In4Tl4IrAc2 [No. 139]; r²SCAN; calculated energy band gap 0.0 eV
Cu [Fm-3m], +1.6% biaxial strain in the (001) plane, other dimensions held; RPBE; mean density of states in a window of roughly ±0.2 eV centred on E_F 0.304 states/eV per atom; average band velocity magnitude at E_F 11.13 10⁵ m/s; Drude plasma energy ħω_p averaged over directions 8.859 eV; in-plane Drude plasma frequency 8.866 eV; ħω_p,c 8.843 eV; orientation-averaged ρλ product 7.072 10⁻¹⁶ Ω m²; vs measured: unstrained Cu (Fm-3m): plasma energy 9.04 eV (unscreened Drude value), plasma energy 9.3 eV (bulk), plasma energy 9.3 eV (optical constants)
GeSb2Se4 [No. 166]; r2SCAN+rVV10; calculated density 5.85 g/cm^3; energy above the convex hull of competing phases 30 meV atom⁻¹; atomisation energy per atom 3.17 eV/atom
SrCuAs [P63/mmc]; PBE; ΔH_f -0.8 eV/atom
MgO [Fm-3m], at 9 GPa; PW91; V/N 9 Å³ per atom; vs measured: MgO (Fm-3m) at ambient pressure: volume 9.35 Å³/atom (300 K, diffraction)
SnTe2S6 [P-31m]; PBE; V/N 29 Å³ per atom
tsumgallite (HGaO2), (010) surface, 7.4 Å slab; PBEsol; surface ionization potential (IP) 6.7 eV
FeMnCl4 [No. 12], sheet, 1L; rVV10; cleavage energy E_cl 0.3 J m⁻²
SiC [P3m1], (11-20) surface, 9.3 Å film; optB88-vdW; electron work function 5.1 eV; vs measured: SiC (alpha, P63mc): work function 4.6 eV (300 K)
ZnNa2Ge5 [No. 122]; HSE06; calculated minimum direct band gap 1.35 eV
LiCoGe [P4/nmm]; r²SCAN; net spin moment 0.0 μ_B/atom
SnZnNCl [No. 33]; r²SCAN; calculated density 5.00 g/cm^3; atomisation energy per atom 3.11 eV/atom